We ran r2SCAN+U on Mg$_{30}$ZnMnO$_{32}$ [P4/mmm] and found that its mean atomic volume is 9.4 Å³ per atom.
We ran MACE-MPA-0 (machine-learned potential) on anticotunnite Mg$_2$Si (at 12 GPa) and found that its mean atomic volume is 16.8 Å³ per atom. In the lab, Mg2Si (Fm-3m) at ambient pressure shows a volume of 21.22 Å³/atom (diffraction).
When TlHTe [P$\bar{1}$] is calculated with rVV10 (remark: doubtful: it relaxed to a cell whose proportions differ from the given one's by over 8%), the mean atomic volume is 30.0 Å³ per atom.
When Cs$_2$NaAlBi$_2$ [Ibam] is calculated with r2SCAN+rVV10, the mean atomic volume is 38.5 Å³ per atom.
We ran MACE-MPA-0 (machine-learned potential) on MnAu$_2$Ga [Fm$\bar{3}$m] (+2.4% uniaxial strain along [110]) and found that its mean atomic volume is 16.8 Å³ per atom.
When MgZnSi [F$\bar{4}$3m] is calculated with r2SCAN meta-GGA, the mean atomic volume is 18.6 Å³ per atom.
We ran MACE-MPA-0 (machine-learned potential) on Ba$_3$SrTaNbO$_9$ [P3m1] and found that its mean atomic volume is 16.2 Å³ per atom.
We ran r2SCAN meta-GGA on IrPTe [P2$_1$3] and found that its mean atomic volume is 18.6 Å³ per atom.
When Nb$_6$PtAl [Pm$\bar{3}$] is calculated with r2SCAN meta-GGA, the mean atomic volume is 17.3 Å³ per atom.
We ran HSE06 hybrid DFT on In5Al7O18 [Cm] and found that its mean atomic volume is 11.3 Å³ per atom.
When CuTaF$_6$ [R$\bar{3}$] is calculated with r2SCAN+U, the mean atomic volume is 14.3 Å³ per atom.
When PbMgSSe [R3m] (R3m order with 25% unlike pairs) is calculated with SevenNet-0 (machine-learned potential), the mean atomic volume is 23.7 Å³ per atom.
When TiW$_2$Al$_5$ [P4/mmm] (+1% uniaxial strain along [110]) is calculated with MACE-MPA-0 (machine-learned potential), the mean atomic volume is 15.0 Å³ per atom.
When ThCr2Si2-type BaPd2As2 [I4/mmm] is calculated with r2SCAN meta-GGA, the mean atomic volume is 21.3 Å³ per atom.
We ran rVV10 on Na2H16SO12 [P-1] (+1.5% biaxial strain in the (001) plane) and found that its mean atomic volume is 8.7 Å³ per atom. In experiments on unstrained Na2H16SO12 (P-1), the volume is 8.45 Å³/atom (293 K, diffraction).
When TaNbGaB [P$\bar{3}$m1] is calculated with r2SCAN meta-GGA, the mean atomic volume is 15.0 Å³ per atom.